Simulation summary

Calculations on Al₂AsP (I-42d, no. 122) with r²SCAN yield an E_f of -0.68 eV/atom.
With HSE06, we obtain for ferroelectric perovskite CdO₃Ti (Pna2₁, no. 33) an E_f of -2.35 eV/atom. In the lab, CdO3Ti (R-3) shows a formation enthalpy of -1231 kJ/mol (298 K, Barin's thermochemical tables).
Calculations on Ge₆SSeTe₄ (P3m1, no. 156) with vdW-DF-cx (remark: doubtful: it includes the strain energy of another functional's geometry) yield an E_f of -0.17 eV/atom.
With HSE06, we obtain for SrLa2HfO6 (R-3) an E_f of -3.49 eV/atom.